Calculated properties

With r2SCAN, we obtain for Mg₂CuZn₂ (Cmc2₁) a bulk elastic modulus of 68 GPa.
With r2SCAN, we obtain for chalcopyrite CuFeS₂ a bulk elastic modulus of 84 GPa. Experimentally, it has a bulk modulus of 77 GPa (chalcopyrite, tetragonal, 300 K, high-pressure powder neutron diffraction).